B8O11Cl2 in Cmc21, No. 36 by r2SCAN+rVV10 -> incompressibility 97 GPa
SrNiMnAs2 in I-4m2, No. 119 by SevenNet-0 (machine-learned potential) -> wavenumber of the lowest-lying optical phonon at the Brillouin zone centre (negative if imaginary) 68.02 1/cm
PbSO4 in I-42m by DFT (r2SCAN) -> magnetization M 0.00 μB per atom
diniobium pentoxide (Nb2O5) in Cmm2, No. 35 by DFT (r2SCAN) -> ρ 4.50 g/cm^3, energy relative to the most stable decomposition products 17 meV per atom, E_coh per atom 6.74 eV atom⁻¹ [measured: Nb2O5 (monoclinic): density = 4.6 g/cm³; Nb2O5 (phase not stated): cohesive energy = 6.85 eV per atom (atomization enthalpy at 298 K, from measured heats, thermochemical cycle)]
BPS3 in P213, No. 198 by DFT (r2SCAN) -> ρ 1.43 g/cm^3, E_coh per atom 4.04 eV atom⁻¹
YMn2Co3 in P6/mmm, transition: Curie by PBE force theorem, Monte Carlo -> Curie temperature from the magnetic force theorem 582 K
silver metaniobate (AgNbO3) in R3, No. 146 by DFT (r2SCAN) -> ρ 6.73 g/cm^3, energy relative to the most stable decomposition products 15 meV per atom, E_coh per atom 5.64 eV atom⁻¹ [measured: AgNbO3 (phase not stated): density = 6.8 g/cm³ (theoretical (X-ray) density)]
Mn(OH)Br in P63mc, No. 186 by r2SCAN+rVV10 -> magnetization M 0.00 μB per atom
Li2BaCr2O8 in R-3, No. 148 by DFT (r2SCAN) -> ρ 3.94 g/cm^3, energy relative to the most stable decomposition products 20 meV per atom, E_coh per atom 5.01 eV atom⁻¹
LaAg in Pm-3m by PET-MAD-S 1.6 (machine-learned potential) (remark: without LO-TO splitting) -> highest optical phonon frequency at Γ 91 1/cm
Cs2ZnMn2Te4 in P42/nnm, No. 134 by r2SCAN+rVV10 -> ρ 5.10 g/cm^3, energy relative to the most stable decomposition products 23 meV per atom, E_coh per atom 3.14 eV atom⁻¹
SrMg2Ga2N4 in Cm, No. 8 by hybrid DFT (HSE06) -> computed energy band gap 2.99 eV
hafnium germanate (HfGeO4) in I41md, No. 109 by PET-OMAD-S (machine-learned potential) -> volume 10.9 Å3/atom [measured: HfGeO4 (I41/a): volume = 10.34 Å³/atom (diffraction)]
cristobalite-like germanium(IV) selenide in I-42d, No. 122 by DFT (PBEsol) -> second-order elastic constant C13 20.90 GPa, second-order elastic constant C33 35.36 GPa, second-order elastic constant C44 21.13 GPa, VRH Poisson's ratio 0.245, vL (polycrystal) 2.639 km/s, S-wave velocity of the polycrystalline material 1.534 km/s
NbO2(ClO2) in P21, No. 4 by r2SCAN+D4 -> lowest zone-centre optical mode frequency 56 1/cm, maximum zone-center phonon frequency with LO-TO splitting 935 1/cm, total width Δω of the hyperbolic spectral ranges 671 1/cm, wavenumber of the lowest infrared-active vibration 56 1/cm
Fe4O5 in P1, No. 1 by r2SCAN+U -> volume 11.1 Å3/atom [measured: Fe4O5 (Cmcm): volume = 9.94 Å³/atom (diffraction)]
BeZnSe2 in R3m, No. 160, +1.5% biaxial strain in the (0001) plane by PET-OMAD-S (machine-learned potential) -> E_strained − E_unstrained 3.919 meV per atom, mean in-plane stress σ∥ (positive = tensile) 2.094 GPa
tetragonal bismuth(III) oxybromide in P4/nmm, No. 129 by hybrid DFT (HSE06) -> electronic part of the relative permittivity (εel) 5.00, lowest zone-centre optical mode frequency 50 1/cm, maximum zone-center phonon frequency with LO-TO splitting 538 1/cm
AgCuS in P21/m by DFT (r2SCAN) -> ΔHf -0.09 eV atom⁻¹
SnGe2O6 in P-31m by DFT (r2SCAN) -> volume 10.1 Å3/atom
Sr3HfNb2O9 in C2/c, No. 15 by DFT (r2SCAN) -> ρ 6.41 g/cm^3, energy relative to the most stable decomposition products 25 meV per atom, E_coh per atom 6.60 eV atom⁻¹, electronic density of states at the Fermi level N(EF) 0.15 per eV per atom
CsMg2InBr6 in P-6m2, No. 187 by DFT (r2SCAN) -> frequency of the highest optical mode at q = 0 neglecting LO–TO splitting 332 1/cm
BeTe in F-43m by PET-OMAD-S+D3(BJ) (machine-learned potential) -> average lattice thermal conductivity at 300 K 98.73 W m-1 K-1, mean κ_lat of the monoisotopic crystal at T = 300 K 175.5 W m-1 K-1
YbPdH3 in Pm-3m by DFT (r2SCAN) -> frequency of the highest optical mode at q = 0 neglecting LO–TO splitting 1216 1/cm, lowest optic-mode frequency ω_opt,min 100 1/cm, frequency of H vibrating in phase with its periodic images 890 1/cm
alpha-tellurium(IV) oxide in P41212, No. 92 by r2SCAN, of the electrons alone -> double refraction 0.150, n 2.276 [measured: size of the birefringence = 0.16 (paratellurite, single crystal, at 589 nm), refractive index = 2.27 (at 633 nm)]
MgBeF4 in I41/a by r2SCAN0 -> computed direct gap Eg^dir 11.75 eV, ρ 3.43 g/cm^3, energy relative to the most stable decomposition products 85 meV per atom
cubic dilithium sulfide by hybrid DFT (HSE06) -> computed energy band gap 4.67 eV
yttrium orthoscandate (YScO3) in R3c, No. 161, (11-20) face, 11.1 Å film by DFT (PBEsol) -> surface ionization potential (IP) 5.92 eV
O3-NaScO2, +1% biaxial strain in the (0001) plane by DFT (r2SCAN) -> computed energy band gap 4.62 eV
Li5H4F in R3m by DFT (r2SCAN) -> electronic part of the relative permittivity (εel) 2.73, lowest zone-centre optical mode frequency 113 1/cm, maximum zone-center phonon frequency with LO-TO splitting 1166 1/cm, average frequency ω_avg of the polar lattice vibrations 537 1/cm
Cd2AsBr in R3m, No. 160 by r2SCAN+rVV10 -> computed energy band gap 0.00 eV
full-Heusler Co2TaSn by DFT (r2SCAN) -> maximum local moment m_max 1.45 Bohr magnetons, net magnetization 0.60 T, absolute value of the spin polarization at EF 90 %, energy gain of the FM state over the most stable alternative spin configuration 44 meV per magnetic atom